crystal  symmetry  case  experiment  theory  remark  result
pyrochlore yttrium dititanate  Fd-3m  -  bulk modulus 204 GPa (high-pressure X-ray diffraction)  DFT-r2SCAN  -  pressure coefficient of the highest-frequency mode 4.8 cm-1/GPa; Grüneisen constant of the highest-frequency vibration 1.25; minimum mode Grüneisen parameter γ_min (ω ≥ 50 cm-1) 0.03; bulk modulus 204 GPa
KLaSiS4  P21  -  -  r2SCAN and r2SCAN+rVV10  signs depend on the cell's orientation  electro-optic tensor element r12 2.24 pm/V; electro-optic tensor element r32 1.49 pm/V; electro-optic tensor element r61 0.46 pm/V; electro-optic tensor element r52 -0.42 pm/V; electro-optic tensor element r22 0.30 pm/V; electro-optic tensor element r43 0.23 pm/V
GaAl3P4  P-43m  interstitial Al  -  r2SCAN with HSE06 band edges  further charges may be stable  E(+/0) - E_VBM 2.15 eV; E_CBM - E(+/0) 0.16 eV
francium europium chloride FrEuCl3  I4/mcm  -  -  r2SCAN+rVV10  -  convex hull distance ΔE_hull 0.0 meV/atom; crystal density 4.61 g/cm3; energy of formation including the spin-orbit interaction -2.610 eV per atom
glassy Si0.88Ca0.12OxNy (N/(N+O) = 0.51)  -  -  -  r2SCAN+rVV10  a learned potential made the glass; this method failed its lab check; its conductivities tend to be low  thermal conductivity at 300 K from Allen-Feldman theory 1.04 W m-1 K-1; Dth at 300 K 0.541 mm²/s
intermetallic Mg2Co3Sn  P63/mmc  -  -  DFT-r2SCAN  -  density of states at the Fermi energy including spin-orbit interaction 0.47 per eV per atom
intermetallic TaV2Ni6Zn3  Cmmm  -  -  AM05  doubtful: it includes the strain energy of another functional's geometry  E_f -0.26 eV per atom
thallium cobalt iron bromide TlCoFe2Br8  P1  -  -  r2SCAN+U+rVV10  -  electron mass 5° off the [1−10] direction 3.3 mₑ; electron mass 6° off the [110] direction 11 mₑ
BaSiF  R-3m  -  -  DFT-r2SCAN  -  bulk modulus B 56 GPa
R-3m CuGaO2(01-12) on P4/nmm SrHCl(001)  -  -  -  r2SCAN+rVV10 with HSE06 band edges  -  valence band lineup (CuGaO2 measured from SrHCl) 1.05 eV; conduction band lineup (CuGaO2 measured from SrHCl) -1.55 eV
Nb2O5 (diniobium pentoxide)  C2  -  Nb2O5 (B, C2/c): refractive index 2.64 (at 632.8 nm)  DFT-r2SCAN  -  n (E ∥ b) 2.319; RI for light linearly polarised in the direction θ = 74° (from z), φ = 180° (from x) 2.431; RI for light linearly polarised in the direction θ = 16° (from z), φ = 0° (from x) 2.732
hexagonal bismuth orthophosphate  P3121  conduction-band electrons  -  r2SCAN + SOC  -  Seebeck coefficient at 600 K and a carrier concentration of 1e+18 cm⁻³ -713 uV/K; Seebeck coefficient at 600 K and a carrier concentration of 1e+19 cm⁻³ -515 uV/K; Seebeck coefficient at 600 K and a carrier concentration of 1e+20 cm⁻³ -317 uV/K; Seebeck coefficient at 600 K and a carrier concentration of 1e+21 cm⁻³ -126 uV/K